FePt5 (Cmmm) / r²SCAN, quasi-harmonic to first order, at constant pressure, with the electrons' part, if any / heat capacity at constant pressure at 300 K by r2SCAN: 150.6 J/(mol K)
Ag4Cl8I (C2/m) / r²SCAN+rVV10 / energy above hull: 51 meV/atom / cohesive energy: 2.42 eV/atom / states at Fermi level: 0.39 per eV per atom / unenhanced Sommerfeld coefficient: 12.0 mJ/(mol K²) / density: 4.00 g/cm³ / formation energy with spin-orbit coupling: -0.521 eV/atom
InNiSe3Zr (Cmcm) / r2SCAN / energy above hull: 90 meV/atom / cohesive energy: 4.31 eV/atom / states at Fermi level: 0.35 per eV per atom / unenhanced Sommerfeld coefficient: 4.92 mJ/(mol K²) / density: 6.12 g/cm³
perovskite BaS3Zr (Pnma), element: Ba / r²SCAN, harmonic / ratio of the lowest phonon gap's upper edge to its lower (1 if there is no gap) by r2SCAN: 1.03 / zero-point energy by r2SCAN: 34.2 meV per atom / vibrational entropy at 298 K by r2SCAN: 162.0 J/(mol K) / mean frequency of Ba's vibrations by r2SCAN: 87 cm⁻¹ / mean force constant of Ba by r2SCAN: 70 N/m / root-mean-square displacement of Ba along one axis at 0 K by r2SCAN: 0.0401 Å [experiment: standard entropy 173.4 J/(mol K) (powder, 298.15 K, low-temperature calorimetry)]
a-HfO2-Al2O3 (30.7 mol% Al2O3, balance HfO2) / r²SCAN+rVV10 (remark: a learned potential made the glass) / vibrational entropy at 300 K: 2.08 k_B per atom / zero-point energy: 77.6 meV/atom
LaO3Pt (Pbcm) / r2SCAN / isochoric heat capacity (50 K): 25.0 J/(mol K) / isochoric heat capacity (100 K): 52.5 J/(mol K) / isochoric heat capacity (200 K): 85.5 J/(mol K) / isochoric heat capacity (298 K): 102.0 J/(mol K) / isochoric heat capacity (600 K): 118.0 J/(mol K) / isochoric heat capacity (1000 K): 122.0 J/(mol K)
CuNb2Te4 (Pm) / r2SCAN / energy above hull: 33 meV/atom / cohesive energy: 4.14 eV/atom / states at Fermi level: 0.44 per eV per atom / unenhanced Sommerfeld coefficient: 7.28 mJ/(mol K²) / density: 7.23 g/cm³ / formation energy with spin-orbit coupling: -0.441 eV/atom
BaIn(BO3)F2 (P63/m) / r2SCAN / vibrational entropy (50 K): 22.4 J/(mol K) / vibrational entropy (100 K): 64.0 J/(mol K) / vibrational entropy (200 K): 136.0 J/(mol K) / vibrational entropy (298 K): 191.2 J/(mol K) / vibrational entropy (600 K): 306.4 J/(mol K) / vibrational entropy (1000 K): 400.8 J/(mol K)
As2Mo (C2/m) / r2SCAN / energy above hull: 0.0 meV/atom / cohesive energy: 4.06 eV/atom / states at Fermi level: 0.32 per eV per atom / unenhanced Sommerfeld coefficient: 2.22 mJ/(mol K²) / density: 8.02 g/cm³
CeIr2 (Fd-3m) / r2SCAN / energy above hull: 0.0 meV/atom / cohesive energy: 6.90 eV/atom / unenhanced Sommerfeld coefficient: 9.57 mJ/(mol K²) / density: 15.97 g/cm³ [experiment: Sommerfeld coefficient 24 mJ/(mol K²) (MgCu2 type)]
ordered MgIn0.25Ga3.75 (P4/mmm) / r2SCAN / energy above hull: 94 meV/atom / cohesive energy: 2.59 eV/atom / states at Fermi level: 0.32 per eV per atom / unenhanced Sommerfeld coefficient: 3.70 mJ/(mol K²) / density: 5.71 g/cm³
AsRh2SnSr (P4/nmm) / r2SCAN / energy above hull: 23 meV/atom / cohesive energy: 4.53 eV/atom / states at Fermi level: 0.67 per eV per atom / unenhanced Sommerfeld coefficient: 7.85 mJ/(mol K²) / density: 8.06 g/cm³ / formation energy with spin-orbit coupling: -0.769 eV/atom
SrCuNiP2 (I-4m2) / PBEsol+DMFT / electronic heat capacity coefficient γ: 4.465 mJ/(mol K²)
IrNiScTi(1 1 0) (F-43m), 10.9 Å film / PBEsol+DMFT / electronic heat capacity coefficient γ: 9.016 mJ/(mol K²)
CoGe3 (I4_1/acd) / r2SCAN / energy above hull: 140 meV/atom / cohesive energy: 4.00 eV/atom / states at Fermi level: 0.37 per eV per atom / unenhanced Sommerfeld coefficient: 3.52 mJ/(mol K²) / density: 7.42 g/cm³
PdBi2(s) / r2SCAN / volume change on forming from the elements: -13.06 % / heat of formation: -58.02 kJ/mol / energy above competing phases: 0.99 kJ/mol / Young's modulus: 53.400 GPa / bulk modulus: 56.9 GPa / shear modulus: 19.9 GPa
Al8CoFeHf2 (I4/mmm) / PBEsol+DMFT / electronic heat capacity coefficient γ: 33.10 mJ/(mol K²)
CuOSSn (P4/nmm), on the lattice of CuGeOS / PBEsol+DMFT / electronic heat capacity coefficient γ: 5.140 mJ/(mol K²)
CGa4N3Ti8 (P-3m1) / r2SCAN / energy above hull: 2 meV/atom / cohesive energy: 5.63 eV/atom / states at Fermi level: 0.41 per eV per atom / unenhanced Sommerfeld coefficient: 15.5 mJ/(mol K²) / density: 5.69 g/cm³
GeRh2 (Pnma) / r2SCAN / energy above hull: 0.0 meV/atom / cohesive energy: 5.39 eV/atom / states at Fermi level: 0.79 per eV per atom / unenhanced Sommerfeld coefficient: 5.61 mJ/(mol K²) / density: 11.08 g/cm³ [experiment: density 11 g/cm³]
a-TiO2-GeO2-Ta2O5 (38.6 mol% GeO2 and 17 mol% Ta2O5, balance TiO2) / r²SCAN+rVV10 (remark: a learned potential made the glass) / vibrational entropy at 300 K: 2.31 k_B per atom / zero-point energy: 75.3 meV/atom
AgBaIn2 (R3m) / r2SCAN / energy above hull: 84 meV/atom / cohesive energy: 2.83 eV/atom / states at Fermi level: 0.43 per eV per atom / unenhanced Sommerfeld coefficient: 4.08 mJ/(mol K²) / density: 6.32 g/cm³
CuNiScSi2 (I-4m2) / r2SCAN / energy above hull: 3 meV/atom / cohesive energy: 5.05 eV/atom / states at Fermi level: 0.36 per eV per atom / unenhanced Sommerfeld coefficient: 4.25 mJ/(mol K²) / density: 5.27 g/cm³
CoRu2V (P4/mmm) / r2SCAN / energy above hull: 117 meV/atom / cohesive energy: 5.57 eV/atom / states at Fermi level: 0.92 per eV per atom / unenhanced Sommerfeld coefficient: 8.72 mJ/(mol K²) / density: 10.25 g/cm³
FeNiPtV (P4/mmm), 2 + 2 superlattice / PBEsol+DMFT / electronic heat capacity coefficient γ: 20.120 mJ/(mol K²)
C2GeHf4In (P-6m2) / r2SCAN / energy above hull: 32 meV/atom / cohesive energy: 6.72 eV/atom / states at Fermi level: 0.34 per eV per atom / unenhanced Sommerfeld coefficient: 6.48 mJ/(mol K²) / density: 11.49 g/cm³ / formation energy with spin-orbit coupling: -0.852 eV/atom
a-Se52Sb33Sn15 / r²SCAN+rVV10 (remark: a learned potential made the glass) / vibrational entropy at 300 K: 5.53 k_B per atom / zero-point energy: 20.5 meV/atom
TlF (Pbcm) / r²SCAN+rVV10 / vibrational entropy (50 K): 20.6 J/(mol K) / vibrational entropy (100 K): 42.2 J/(mol K) / vibrational entropy (200 K): 71.6 J/(mol K) / vibrational entropy (298 K): 90.6 J/(mol K) / vibrational entropy (600 K): 124.6 J/(mol K) / vibrational entropy (1000 K): 150.0 J/(mol K) [experiment: standard entropy 96 J/(mol K) (orthorhombic, 298 K)]
TiSn3S4Te4 (C2) / PBEsol+DMFT / electronic heat capacity coefficient γ: 8.54 mJ/(mol K²)
L10 CoPt (P4/mmm), +2.4% uniaxial strain along [110] / PBEsol+DMFT / electronic heat capacity coefficient γ: 45.94 mJ/(mol K²)
NiV2Se6 (C2/m), sheet, 1 layer / PBEsol+DMFT / electronic heat capacity coefficient γ: 6.984 mJ/(mol K²)
Co4Ir4Nb3Rh (P2/m) / PBEsol+DMFT / electronic heat capacity coefficient γ: 23.66 mJ/(mol K²)